DFT results

ScHf₄TaO₁₂ [P2₁2₁2], (031) surface plane by r2SCAN → r2SCAN energy change on adsorption of H₂ without dissociation -0.24 eV
LiPd5Tl2 [I4/mmm] by r2SCAN → mean atomic volume 16.4 A^3/atom
KSn₂VF₈ [P-1] by r2SCAN+SOC → magnetization due to electron spin 0.13 T
C₂₀H₁₇N₃O₃ [P1], under 1 GPa by LDA → computed direct gap Eg,dir 2.850 eV
TlPbCoCl₅ [C2/c] by r2SCAN+U+rVV10 → n-type DOS effective mass 16 mₑ, effective density of states in the conduction band at 300 K 1.7e+21 cm⁻³, gap to the next-higher conduction band in the same spin channel 0.00 eV, mh* 3.7 mₑ, hole density-of-states effective mass 5.6 mₑ, effective density of states at the valence band edge at 300 K 3.3e+20 cm⁻³
Rh₂Pd₃ [R-3m], +1.6% [1-100] uniaxial strain by TPSS → electronic DOS in a window of about ±0.2 eV centered on the Fermi energy 1.733 states/eV per atom
MnPt9Sn2 [P4/mmm] by r2SCAN → electronic density of states N(EF) with SO coupling 0.55 per eV per atom
BaSr3La2O6 [C2] by vdW-DF-cx (remark: doubtful: it includes the strain energy of another functional's geometry) → formation energy per atom -3.00 eV per atom
CrNb₂O₆ [P4₂/mnm] by r2SCAN+U → phonon contribution to the Helmholtz free energy (T = 50 K) 69 meV atom⁻¹, phonon contribution to the Helmholtz free energy (T = 100 K) 68 meV atom⁻¹, phonon contribution to the Helmholtz free energy (T = 200 K) 60 meV atom⁻¹, phonon contribution to the Helmholtz free energy (T = 298 K) 46 meV atom⁻¹, phonon contribution to the Helmholtz free energy (T = 600 K) -33 meV atom⁻¹, phonon contribution to the Helmholtz free energy (T = 1000 K) -194 meV atom⁻¹
Y₃In₁₁ [Immm] by r2SCAN → hyperbolic bandwidth 0.00 eV, mean imaginary part of the interband dielectric function from 800 to 2500 nm 64
zincblende zinc(II) selenide, migration of the Ga interstitial, +1 charge state by RPA+ on HSE06's orbitals (remark: this method missed its lab check) → Em (3D) 0.68 eV
wurtzite zinc telluride [P6₃mc] by HSE06 → computed VBM–CBM gap 2.26 eV [experimental value: ZnTe (P63mc): band gap = 2.3 eV (nanostructure, micro-photoluminescence of single nanowires at room temperature)]
Au₂Bi [I4/mmm] by r2SCAN → Au 5d projected DOS at the Fermi level (states/eV per Au atom) 0.079, Bi 6s projected DOS at the Fermi level (states/eV per Bi atom) 0.020, Bi 6p projected DOS at the Fermi level (states/eV per Bi atom) 0.54
calcium manganate [P6₃22] by r2SCAN → mean Mn spin magnetic moment including the spin polarization it induces 2.84 Bohr magnetons
CsCu5Se3 [Pmma] by r2SCAN → formation energy per atom -0.42 eV per atom
Sr₃PtSb₂ [Pnma] by r2SCAN+rVV10 → 5d orbital population per Pt atom (occupied states) 9.4, occupied Pt 5d band centre relative to the VBM -2.96 eV, 5s orbital population per Sb atom (occupied states) 1.7, occupied Sb 5s band centre relative to the VBM -9.30 eV, 5p orbital population per Sb atom (occupied states) 4.6, occupied Sb 5p band centre relative to the VBM -2.29 eV
δ′-SrSiO3 [P21/c] by r2SCAN → phonon contribution to the Helmholtz free energy (T = 50 K) 80 meV atom⁻¹, phonon contribution to the Helmholtz free energy (T = 100 K) 79 meV atom⁻¹, phonon contribution to the Helmholtz free energy (T = 200 K) 69 meV atom⁻¹, phonon contribution to the Helmholtz free energy (T = 298 K) 53 meV atom⁻¹, phonon contribution to the Helmholtz free energy (T = 600 K) -30 meV atom⁻¹, phonon contribution to the Helmholtz free energy (T = 1000 K) -193 meV atom⁻¹
cesium tetrahydroborate, slab model of the (001) surface, about 14 Å thick, orientation given in the ordered crystal's axes, with bromine in place of the outermost hydrogen by TASK → computed VBM–CBM gap 0.00 eV
Mg₃ZnIn [C2/m] by r2SCAN → Vzz(Zn) 1.07 ×10²¹ V/m², EFG asymmetry (Zn) 0.56, absolute value of eQV_zz/h at the zinc nucleus 3.17 MHz, highest-frequency Zn NQR line 0.901 MHz, Vzz(In) 5.44 ×10²¹ V/m², EFG asymmetry (In) 0.20
NiRh₃Ge₄ [Pm] by r2SCAN → Re(ε) at 633 nm 9.0, ε2 at 633 nm 21
C₁₂H₁₄N₂O₃ [P-1] by r2SCAN+rVV10 → elastic modulus c45 -1.8 GPa, elastic modulus c46 3.4 GPa, elastic modulus c56 -0.7 GPa
CaAg2 [P6/mmm] by r2SCAN → plasma frequency 5.95 eV, RMS Fermi velocity 9.47 ×10⁵ m/s, bulk resistivity × electron mean free path 13.5 ×10⁻¹⁶ Ω m², smallest intraband plasma frequency 5.00 eV, maximum plasma frequency 6.37 eV, ρλ along the most favorable axis 11.9 ×10⁻¹⁶ Ω m²
Cs5RbIn2Bi2As2 [C2/m], (110) surface by r2SCAN+rVV10 → surface energy γ 0.24 J m-2
Sc₃CSe₂ [Immm] by r2SCAN → product of resistivity and electron mean free path along the least favourable axis 35.0 ×10⁻¹⁶ Ω m²
LiAgSb₂Se₄ [P2/m] by r2SCAN → electron effective mass me* along the b direction 0.14 mₑ, electron effective mass along c 0.15 mₑ, electron effective mass perpendicular to the bc plane 0.40 mₑ
ThNiSiH [P3m1] by r2SCAN → 450 nm reflectance 46 %, 550 nm reflectance 44 %, 633 nm reflectance 40 %, 650 nm reflectance 40 %
BaLaAuS3 [Cmcm], electrons by r2SCAN+SOC → Seebeck coefficient at 600 K and a carrier concentration of 1e+18 cm⁻³ -631 μV K⁻¹, Seebeck coefficient at 600 K and a carrier concentration of 1e+19 cm⁻³ -433 μV K⁻¹, Seebeck coefficient at 600 K and a carrier concentration of 1e+20 cm⁻³ -242 μV K⁻¹, Seebeck coefficient at 600 K and a carrier concentration of 1e+21 cm⁻³ -86 μV K⁻¹
Ba₃Te₂Br [C2/m] by r2SCAN+rVV10 → Vzz(Br) -1.32 ×10²¹ V/m², EFG asymmetry (Br) 0.01, absolute value of eQV_zz/h at the bromine nucleus 9.87 MHz, highest-frequency Br NQR line 4.93 MHz
GaSe₂ [P1], holes in the valence band by r2SCAN+SOC (remark: The undoped crystal's own electrons and holes change the coefficient by 10 μV/K or more up to 10¹⁸ per cm³ at 900 K, and the second set's often at heavier doping and lower temperature too. Those values hang on the gap, and on giving electrons and holes the same relaxation time. r2SCAN usually makes a gap too narrow. HSE06 gives these bands a gap of 1.57 eV) → Seebeck coefficient at 900 K and a carrier concentration of 1e+18 cm⁻³ 357 μV K⁻¹, Seebeck coefficient at 900 K and a carrier concentration of 1e+19 cm⁻³ 519 μV K⁻¹, Seebeck coefficient at 900 K and a carrier concentration of 1e+20 cm⁻³ 328 μV K⁻¹, Seebeck coefficient at 900 K and a carrier concentration of 1e+21 cm⁻³ 144 μV K⁻¹
PuMg2H7 [P41212] by r2SCAN → total magnetic moment per atom 0.50 Bohr magnetons per atom
MnNi₆Ir₂ [P-1] by r2SCAN (remark: metallic, and in good metals electrons carry most of the heat) → ratio of bulk to shear moduli (K/G) 2.09, longitudinal sound velocity 5.39 km s⁻¹, transverse sound velocity 2.91 km s⁻¹, vm 3.25 km s⁻¹, TD 424 K, minimum lattice thermal conductivity 1.2 W m⁻¹ K⁻¹
La₃P₂ [P-3m1] by r2SCAN+rVV10 → interband part of Im ε(ω) at a photon energy of 3 eV 10, interband part of Im ε(ω) at a photon energy of 5 eV 6.6